First-principles data

[r2SCAN] CaIr2In7 (space group I4/mmm): ΔHf = -0.35 eV atom⁻¹
[r2SCAN] MnRhIrPt (space group Pmmm, No. 47): ΔHf = -0.32 eV atom⁻¹
[vdW-DF2] Pd3Pb (space group Pm-3m, No. 221): ΔHf = -0.22 eV atom⁻¹ [experiment: formation enthalpy = -118.4 kJ/mol (high-temperature direct synthesis calorimetry)]
[HSE06] Cd2(CN2)F2 (space group P-3m1, No. 164): ΔHf = -0.93 eV atom⁻¹
[GAM] HfZr2NbN4 (space group Pmmm, No. 47): ΔHf = -0.86 eV atom⁻¹
[r2SCAN] CsRb2PuF6 (space group P2_1/c, No. 14): ΔHf = -3.40 eV atom⁻¹
[HSE06] Cs2TlCl5 (space group I4mm, No. 107): ΔHf = -1.47 eV atom⁻¹
[r2SCAN] Li2BaTiS4 (space group I-42m): ΔHf = -1.77 eV atom⁻¹
[r2SCAN] VRu2Rh (space group P4/mmm, No. 123): ΔHf = -0.21 eV atom⁻¹
[HSE06] Ga3In2Bi3Sb2 (space group C2, No. 5): ΔHf = -0.12 eV atom⁻¹
[r2SCAN] MgMn4Ge3 (space group P4/nmm, No. 129): ΔHf = -0.18 eV atom⁻¹
[r2SCAN] Rb2Ni2US4 (space group C2/m, No. 12): ΔHf = -1.26 eV atom⁻¹
[PBEsol] Cd4S2SeTe (space group Amm2): ΔHf = -0.52 eV atom⁻¹
[PBEsol] YSc2Se3 (space group P-3m1, No. 164): ΔHf = -1.72 eV atom⁻¹
[PBEsol] Ba4Zr3PbO12 (space group Im-3m, No. 229): ΔHf = -2.98 eV atom⁻¹
[r2SCAN] Mn4AuZnN2 (space group Amm2, No. 38): ΔHf = -0.42 eV atom⁻¹
[r2SCAN] Zn5Ga3Al3 (space group C2, No. 5): ΔHf = 0.11 eV atom⁻¹
[r2SCAN] Ca4As2N (space group I4/mmm, No. 139): ΔHf = -1.24 eV atom⁻¹
[r2SCAN+rVV10] NaLuTe2 (space group P-3m1, No. 164): ΔHf = -1.48 eV atom⁻¹
[r2SCAN+rVV10] PdAuTe4 (space group C2/m, No. 12): ΔHf = -0.20 eV atom⁻¹
[WC] SrBaHfVO6 (space group F-43m, No. 216), FM ordering: ΔHf = -3.06 eV atom⁻¹
[r2SCAN] YNi4Cd (space group F-43m): ΔHf = -0.31 eV atom⁻¹
[BEEF-vdW] Na2Ge2O5 (space group C2/m) (remark: doubtful: it includes the strain energy of another functional's geometry): ΔHf = -1.63 eV atom⁻¹
[r2SCAN] CeMgGeH (space group P4/nmm, No. 129): ΔHf = -0.71 eV atom⁻¹
[r2SCAN] Rh0.75Hf0.25Sn (space group P2_13, No. 198), random alloy: ΔHf = -0.36 eV atom⁻¹
[r2SCAN+rVV10] ScTe5 (space group Cmcm, No. 63): ΔHf = -0.54 eV atom⁻¹
[r2SCAN+rVV10] Rb2YbI4 (space group I4/mmm): ΔHf = -1.69 eV atom⁻¹
[r2SCAN] Ni3In7 (space group Im-3m, No. 229): ΔHf = -0.18 eV atom⁻¹ [experiment: formation enthalpy = -176.9 kJ/mol (298.15 K, experimental value quoted from Schmid)]
[LDA] GaPSSe3 (space group P1): ΔHf = -0.30 eV atom⁻¹
[HSE06] ordered Mg0.75Zn0.25S (space group Pmn2_1, No. 31): ΔHf = -1.42 eV atom⁻¹
[r2SCAN+rVV10] GdScSb (space group P4/nmm, No. 129): ΔHf = -1.01 eV atom⁻¹
[HSE06] Hg4Cd3Se2Te5 (space group R3m, No. 160) (remark: doubtful: it includes the strain energy of another functional's geometry): ΔHf = -0.42 eV atom⁻¹